SrHfO3 (P4mm) was studied in PBE0, where its calculated min. direct gap equals 6.41 eV and its density ρ equals 7.45 g/cc. Measurements on SrHfO3 (Pnma) find a band gap of 6.1 eV (film, spectroscopic ellipsometry). Measurements on SrHfO3 (orthorhombic perovskite, Pnma) find a density of 7.6 g/cm³.

Within r2SCAN+rVV10, Li2SrPaCl8 (Cmmm) is found to have a calculated min. direct gap of 1.18 eV and a calculated electronic band gap Eg with SOC included of 1.01 eV.

Tl3ScSb2S6 (C2/m) was studied in DFT-HSE06, where its calculated min. direct gap equals 1.24 eV, its calculated electronic band gap Eg with SOC included equals 1.06 eV and its calculated min. direct gap (incl. SOC) equals 1.09 eV.

Within DFT-HSE06, NH4NiWSe4 (P1) is found to have a calculated min. direct gap of 1.75 eV and a calculated electronic band gap Eg with SOC included of 1.67 eV.

Within r2SCAN+U, Rb2PuO4 (I4/mmm) is found to have a calculated min. direct gap of 1.42 eV and a calculated electronic band gap Eg with SOC included of 1.09 eV.

Within DFT-HSE06, Ca3C3Se (P1) is found to have a calculated min. direct gap of 2.00 eV and a calculated electronic band gap Eg with SOC included of 1.40 eV.

Within DFT-HSE06, Sr2NCl3 (C2/m) is found to have a calculated min. direct gap of 2.14 eV and a calculated electronic band gap Eg with SOC included of 2.08 eV.

NaAmTiO4 (P21/m) was studied in DFT-HSE06, where its calculated min. direct gap equals 1.82 eV.

Within DFT-HSE06, Ba4SiP4 (P-43n) is found to have a calculated min. direct gap of 1.75 eV and a calculated electronic band gap Eg with SOC included of 1.73 eV.

KAmBr3 (Cmcm) was studied in DFT-HSE06, where its calculated min. direct gap equals 2.14 eV.

Within DFT-HSE06, Cs2PdCl2F2 (Cmmm) is found to have a calculated min. direct gap of 3.49 eV and a calculated electronic band gap Eg with SOC included of 3.42 eV.

Within r2SCANh, Mg3ZnSi3As6Se (R3) is found to have a calculated min. direct gap of 2.51 eV, a calculated electronic band gap Eg with SOC included of 2.41 eV, a density ρ of 3.85 g/cc and an energy relative to competing phases of 31 meV atom⁻¹.